Computed values

| Formula | Symmetry | System | Method | Remark | Result | lab value |
|---|---|---|---|---|---|---|
| rock-salt KBr | Fm-3m | - | DFT-PBEsol | without LO-TO splitting | top zone-centre optical mode 112 cm^-1 | KBr (Fm-3m): highest zone-centre phonon 115 cm⁻¹ (film, far-infrared transmission) |
| Ba4PdTe5 | #71 | - | r2SCAN+rVV10 | - | formation energy -1.67 eV/atom | - |
| Sc2IrAu | Fm-3m | - | DFT (r2SCAN) | - | formation energy -0.93 eV/atom | - |
| AgF6Tl | #128 | - | DFT (r2SCAN) | - | theoretical Eg (direct) 1.89 eV | - |
| ClCrSe | #156 | double counting: following, kelvin: 600 | PBEsol+DMFT at 600 K | - | magnetic-ion share of the DMFT DOS at the gap edge where that share is smaller (0 if gapless or if a wide band sets the gap) 56 %; average long-lived magnetic moment of the Cr atoms from DMFT 3.2 Bohr magnetons | - |
| AlAs2BInP | #20 | - | DFT-PBE | - | mean interatomic distance between aluminum and its 4 nearest neighbouring atoms 2.405 angstrom | - |
| hcp elemental magnesium | #194 | - | PW91 | - | DOS near EF (about ±0.4 eV) 0.385 states/eV per atom | - |
| antifluorite disodium sulfide | - | at 8 GPa | DFT-PBE | - | electron effective mass 0.30 m0 | - |
| Ge2Si2TaW | - | film with its surfaces parallel to the (100) planes, about 8 Å thick (on the ordered crystal's own axes), with C for the outermost Ge | DFT-PBE | - | avg. NN distance rNN 2.254 angstrom; out-of-plane distance between the outermost atoms 6.510 angstrom; distance from a substituent to the closest unsubstituted atom of the slab 2.005 angstrom | - |
| Zr4Sb2H | I4mm | - | DFT (r2SCAN) | - | ρ 7.36 g cm⁻³; energy relative to competing phases -9 meV atom⁻¹; E_coh 5.06 eV/atom; density of states at the Fermi level 0.37 per eV per atom | - |
| tellurium(VI) oxide | #52 | - | DFT-PBE | - | ρ 5.32 g cm⁻³; energy relative to competing phases 24 meV atom⁻¹; E_coh 3.70 eV/atom | TeO3 (R-3c): density 5.1 g/cm³ |
| BeOsW | #46 | - | PBEsol with the coupling to phonons | - | electronic heat capacity coefficient γel 6.64 mJ/(mol K²) | - |
| RuIrPtCu | P3m1 | - | DFT-PBEsol | - | softest optical mode frequency at q = 0 (negative if unstable) 60.57 cm^-1; ab-plane electron-phonon resistivity at room temperature 12.21 μΩ·cm; ρph(300 K) along c 22.47 μΩ·cm; e-ph coupling constant 0.455; electron mean free path at room temperature 4.800 nm | - |
| IrSn2 | #225 | - | DFT (r2SCAN) | - | formation energy -0.30 eV/atom | - |
| potassium calcium trichloride | #161 | - | DD-r2SCANH | - | difference between the lowest direct and fundamental band gaps (E_dir − Eg) in DD-r2SCANH 0.00 eV | - |
| copper monobromide | #225 | - | DFT (r2SCAN) | - | Fröhlich αh 4.11; binding energy of the large hole polaron 62.3 meV; average energy of the polar LO modes 14 meV; electronic dielectric constant used for the polaron calculation 6.90; static dielectric constant used in the polaron calculation 77.6 | - |
| Ba–O in Al1Ga34In1N36 | - | - | VASP (HSE06 on PBE+U geometries) | - | level position in the gap, Et − E_VBM 0.8991 eV; energy of the luminescence band 1.84 eV; radiative electron-capture coefficient Cn 0.873 10⁻¹³ cm³/s | - |
| CrLaO6Te | #163 | - | r2SCAN+rVV10 | - | maximum local magnetic moment 2.39 Bohr magnetons; saturation magnetization 0.00 T; lowest energy among non-FM spin configurations, referenced to FM -7 meV per magnetic atom | - |
| antifluorite diberyllium carbide | - | at 20 GPa | DFT-PBEsol | without LO-TO splitting | top zone-centre optical mode 784 cm^-1 | - |
| cadmium(II) telluride | - | at 2 GPa | DFT-PBEsol | without LO-TO splitting | top zone-centre optical mode 154 cm^-1 | CdTe (F-43m) at ambient pressure: highest zone-centre phonon 141 cm⁻¹ (Raman scattering) |
| C49 HfSi2 | Cmcm | - | r2SCAN, from the optical spectrum | - | intraband plasma frequency 3.96 eV | plasma energy 1.5 eV (Drude parameters from optical data collated by Nava et al.) |
| Ba3Br3P | #10 | - | DFT (r2SCAN) | - | ρ 3.95 g cm⁻³; energy relative to competing phases 32 meV atom⁻¹; E_coh 4.04 eV/atom | - |
| EuGe2-type strontium digermanide | - | - | DFT (LDA) | without LO-TO splitting | top zone-centre optical mode 229 cm^-1 | - |
| KMgAs | P4/nmm | - | DFT-PBE | - | V/N 27.4 Å³ per atom | - |